First-principles data

vdW-DF-cx run on rhombohedral InAsTe3 [R3m, #160] finished: mean atomic volume = 29 Å³/atom
DFT (r2SCAN) run on tetragonal La2MnPt9 [P4/mmm, #123] finished: mean atomic volume = 18 Å³/atom
DFT (r2SCAN) run on tetragonal YPa2S3 [I4/mmm, #139] finished: mean atomic volume = 21 Å³/atom
DFT (r2SCAN) run on monoclinic Hf2Zr2RuRh3 [Pm, #6], Amm2 atomic arrangement with 20% mixed pairs finished: mean atomic volume = 18 Å³/atom
DFT (r2SCAN) run on orthorhombic Ti2V2C3N [Cmmm, #65] finished: mean atomic volume = 9 Å³/atom
mBEEF run on rhombohedral MgTe [R3m, #160], (0001) biaxial strain, ε = +0.5% finished: mean atomic volume = 34 Å³/atom; vs observed: unstrained MgTe (P63mc): volume 33.00 Å³/atom (diffraction)
DFT (r2SCAN) run on rhombohedral CePa3O8 [R-3m, #166] finished: mean atomic volume = 14 Å³/atom
r²SCAN+rVV10 run on Y6SiTe7 [P-1] finished: mean atomic volume = 32 Å³/atom